* ZnCuIrTi in F-43m, #216: r²SCAN energy above the ground-state hull 80 meV atom⁻¹, cohesion energy 4.75 eV/atom, N(EF) 0.60 per eV per atom, γ_bare 5.64 mJ/(mol K²), crystal density 11.1 g/cm³, DFT+SOC formation energy -0.446 eV/atom
* 3R-NbS2 in R3m: PBEsol+DMFT coefficient of the T-linear term in the electronic heat capacity 7.458 mJ/(mol K²) [experiment: NbS2 (2H, P63/mmc): Sommerfeld coefficient 18 mJ/(mol K²) (approximate value)]
* PbCr5 in Cmmm, #65: PBEsol+DMFT coefficient of the T-linear term in the electronic heat capacity 40.080 mJ/(mol K²)
* TaCr2Tl2Se6 in C2/m, #12: r2SCAN+rVV10 energy above the ground-state hull 73 meV atom⁻¹, cohesion energy 4.06 eV/atom, N(EF) 0.15 per eV per atom, γ_bare 4.0 mJ/(mol K²), crystal density 7.05 g/cm³, DFT+SOC formation energy -0.690 eV/atom
* GaNi2Nb in P4/mmm, #123: PBEsol+DMFT coefficient of the T-linear term in the electronic heat capacity 7.408 mJ/(mol K²) [experiment: GaNi2Nb (Fm-3m): Sommerfeld coefficient 6.48 mJ/(mol K²)]
* La4RhPd2 in Cm: r²SCAN energy above the ground-state hull 51 meV atom⁻¹, cohesion energy 4.89 eV/atom, N(EF) 0.74 per eV per atom, γ_bare 12.18 mJ/(mol K²), crystal density 7.37 g/cm³
* LaMg3Ag2 in P6/mmm: r²SCAN energy above the ground-state hull 0.0 meV atom⁻¹, cohesion energy 2.70 eV/atom, N(EF) 0.66 per eV per atom, γ_bare 9.30 mJ/(mol K²), crystal density 5.11 g/cm³
* AuK2CsO2 in Pnma, #62: r²SCAN phonon entropy Sph(50 K) 41.4 J/(mol K), phonon entropy Sph(100 K) 97.8 J/(mol K), phonon entropy Sph(200 K) 177.6 J/(mol K), phonon entropy Sph(298 K) 231.0 J/(mol K), phonon entropy Sph(600 K) 330.6 J/(mol K), phonon entropy Sph(1000 K) 405.6 J/(mol K)
* Ru3Ir4 in I4/mmm, on the lattice of Ni3Ir4: PBEsol+DMFT coefficient of the T-linear term in the electronic heat capacity 16.492 mJ/(mol K²)
* pyrite-type NiS2 in Pa-3: r²SCAN heat capacity Cv at 50 K 8.7 J/(mol K), heat capacity Cv at 100 K 32.1 J/(mol K), heat capacity Cv at 200 K 57.0 J/(mol K), heat capacity Cv at 298 K 65.7 J/(mol K), heat capacity Cv at 600 K 72.3 J/(mol K), heat capacity Cv at 1000 K 73.8 J/(mol K) [experiment: heat capacity 70.6 J/(mol K) (298 K)]
* BiRhSb in P21/c, #14: r²SCAN energy above the ground-state hull 60 meV atom⁻¹, cohesion energy 3.74 eV/atom, N(EF) 0.30 per eV per atom, γ_bare 2.10 mJ/(mol K²), crystal density 10.05 g/cm³, DFT+SOC formation energy -0.283 eV/atom
* Mo3U2Ge4 in P21/c, #14: r²SCAN energy above the ground-state hull 4 meV atom⁻¹, cohesion energy 5.14 eV/atom, N(EF) 0.72 per eV per atom, γ_bare 15.30 mJ/(mol K²), crystal density 10.81 g/cm³, DFT+SOC formation energy -0.341 eV/atom
* ScNiGa in P-62m: PBEsol+DMFT coefficient of the T-linear term in the electronic heat capacity 6.819 mJ/(mol K²)
* HfIrPt2 in P4/mmm: r²SCAN energy above the ground-state hull 26 meV atom⁻¹, cohesion energy 7.24 eV/atom, N(EF) 0.64 per eV per atom, γ_bare 6.08 mJ/(mol K²), crystal density 20.04 g/cm³, DFT+SOC formation energy -1.008 eV/atom
* IrCaGe in P21/c, #14: r²SCAN energy above the ground-state hull 52 meV atom⁻¹, cohesion energy 5.06 eV/atom, N(EF) 0.31 per eV per atom, γ_bare 2.19 mJ/(mol K²), crystal density 8.47 g/cm³, DFT+SOC formation energy -0.684 eV/atom
* Y5Sc in Amm2: r²SCAN energy above the ground-state hull 25 meV atom⁻¹, cohesion energy 4.08 eV/atom, N(EF) 0.89 per eV per atom, γ_bare 12.60 mJ/(mol K²), crystal density 4.20 g/cm³
* Na2ZrTeO6 in P21/c, element: Zr: harmonic phonons in HSE06 (as a correction to r2SCAN's) HSE06 ratio of the top to the bottom of the first phonon gap (1 if gapless) 1.2, zero-point vibrational energy calculated with HSE06 64.9 meV atom⁻¹, HSE06 vibrational entropy S_vib at 298 K 200 J/(mol K), CV (298 K, harmonic, HSE06) 193 J/(mol K), mean vibration frequency ⟨ω⟩ of zirconium atoms at the HSE06 level 236 cm^-1, Zr mean force constant ⟨F⟩ from HSE06 368 N/m
* lead (Pb) in Fm-3m, #225: r²SCAN energy above the ground-state hull 0.0 meV atom⁻¹, cohesion energy 2.82 eV/atom, N(EF) 0.49 per eV per atom, γ_bare 1.16 mJ/(mol K²), crystal density 11.03 g/cm³ [experiment: cohesive energy 2.04 eV per atom (0 K), Sommerfeld coefficient 3 mJ/(mol K²) (fcc), density 11.34 g/cm³ (cast)]
* CuNiAuO4 in Imma: r2SCAN+U energy above the ground-state hull 145 meV atom⁻¹, N(EF) 0.35 per eV per atom, γ_bare 5.74 mJ/(mol K²), crystal density 8.16 g/cm³, DFT+SOC formation energy -0.569 eV/atom
* Pt2Rh3Co3 in Pmm2, #25: PBEsol+DMFT coefficient of the T-linear term in the electronic heat capacity 112.16 mJ/(mol K²)
* FeB-type AgYb: r²SCAN energy above the ground-state hull 0.0 meV atom⁻¹, cohesion energy 2.79 eV/atom, N(EF) 0.79 per eV per atom, γ_bare 3.74 mJ/(mol K²), crystal density 9.26 g/cm³, DFT+SOC formation energy -0.346 eV/atom [experiment: density 8.75 g/cm³ (low-temperature form, FeB type, X-ray density, X-ray diffraction)]
* Y7C2Bi3 in Cmmm, #65: r2SCAN+rVV10 energy above the ground-state hull 47 meV atom⁻¹, cohesion energy 5.21 eV/atom, N(EF) 0.57 per eV per atom, γ_bare 16.1 mJ/(mol K²), crystal density 7.15 g/cm³, DFT+SOC formation energy -0.727 eV/atom
* Os3PaRb2O12 in C2, #5: r²SCAN energy above the ground-state hull 28 meV atom⁻¹, cohesion energy 5.51 eV/atom, N(EF) 0.30 per eV per atom, γ_bare 12.8 mJ/(mol K²), crystal density 6.87 g/cm³, DFT+SOC formation energy -1.842 eV/atom
* dinickel silicide (Ni2Si) in Pmmn, #59: r²SCAN energy above the ground-state hull 51 meV atom⁻¹, cohesion energy 5.14 eV/atom, N(EF) 0.36 per eV per atom, γ_bare 2.52 mJ/(mol K²), crystal density 7.47 g/cm³ [experiment: Ni2Si (Pnma): density 7.4 g/cm³ (300 K)]
* In3PdRhTi3 in P-6, #174: r²SCAN energy above the ground-state hull 11 meV atom⁻¹, cohesion energy 4.35 eV/atom, N(EF) 0.72 per eV per atom, γ_bare 13.52 mJ/(mol K²), crystal density 8.09 g/cm³
* Ga3ZnCo4 in P4/mmm, #123: r²SCAN energy above the ground-state hull 24 meV atom⁻¹, cohesion energy 3.74 eV/atom, N(EF) 0.31 per eV per atom, γ_bare 5.76 mJ/(mol K²), crystal density 9.05 g/cm³
* AuNb in Pmmn, #59: r2SCAN, harmonic, at constant volume CV(298 K) from r2SCAN harmonic phonons 48.0 J/(mol K)
* In2Mg3Sc4 in P-3m1, #164: r²SCAN energy above the ground-state hull 45 meV atom⁻¹, cohesion energy 3.17 eV/atom, N(EF) 0.47 per eV per atom, γ_bare 9.99 mJ/(mol K²), crystal density 3.88 g/cm³
* Zn17ScSr in R3m, #160: r²SCAN energy above the ground-state hull 50 meV atom⁻¹, cohesion energy 1.81 eV/atom, N(EF) 0.25 per eV per atom, γ_bare 11.0 mJ/(mol K²), crystal density 6.95 g/cm³
* B20 FeGe in P213: r²SCAN specific heat (300 K) 0.381 J/g·K, electronic specific heat Cel 0.6 J/(mol K)
* RuY5Ge2 in Pnma, #62: r²SCAN energy above the ground-state hull 0.0 meV atom⁻¹, cohesion energy 5.06 eV/atom, N(EF) 0.55 per eV per atom, γ_bare 10.32 mJ/(mol K²), crystal density 5.80 g/cm³
* V2WS2Se4 in P3m1, #156, under +3% shear between [11-20] and [1-100]: PBEsol+DMFT coefficient of the T-linear term in the electronic heat capacity 27.756 mJ/(mol K²)